Calculated properties

formula  space group  case  functional  remark  computed band gap E_g [eV]  observed
rhombohedral CaF6Re  R-3  -1.6% uniaxial strain along [0001]  LDA  doubtful: the cell may not be fully relaxed  1.18  -
trigonal Al2GaN3  P-3m1  +2% uniaxial strain along [11-20]  B1WC  -  3.87  Al2GaN3 (alloy, P63mc): band gap 4.87 eV (film, optical transmittance and reflectance)
BaB2O4  Pbcn  -  HSE06  -  6.46  BaB2O4 (β, R3c): band gap 6.2 eV
Ag3InZrTe4  P-43m  -  HSE06  -  1.93  -
monoclinic Cu2Fe5Li5O12  C2  -  HSE06  -  2.79  -
monoclinic Br4HgInPbTl  Cm  -  GW (G0W0 from HSE06)  -  2.57  -
tetragonal As2BaSi2  P42mc  -  r²SCAN+rVV10  -  0.49  -
IrZn8  I4/mmm  (100) surface, 4.1 Å film  HISS  -  0.00  -
tetragonal S2Sn  I-42d  -  HSE06  -  2.79  S2Sn (berndtite, P-3m1): band gap 2.1 eV
trigonal CoRu  P-3m1  on the lattice of CoFe  HSE06  -  0.00  -
cubic CoN  F-43m  -  HSE06  -  0.00  -
monoclinic C6H13CdNO9  P21  -  HSE06  -  6.40  -